{"compound": "Ni3InN", "space_group": "Pm-3m", "method": "DFT-PBEsol", "VRH Poisson's ratio": 0.343, "longitudinal wave speed c_L in a polycrystal [km s⁻¹]": 5.830, "aggregate shear-wave velocity V_S [km s⁻¹]": 2.849, "Debye characteristic temperature from elastic data [K]": 426.4}
{"compound": "ZnTe", "space_group": "F-43m", "system": "at 2 GPa", "method": "DFT-PBEsol", "VRH Poisson's ratio": 0.323, "longitudinal wave speed c_L in a polycrystal [km s⁻¹]": 3.955, "aggregate shear-wave velocity V_S [km s⁻¹]": 2.021, "Debye characteristic temperature from elastic data [K]": 224.9, "lab value": "ZnTe (F-43m): Debye temperature = 225 K (from low-temperature elastic constants, on a single crystal); ZnTe (F-43m) at ambient pressure: Poisson's ratio = 0.31, longitudinal speed of sound = 3.8 km/s (298 K)"}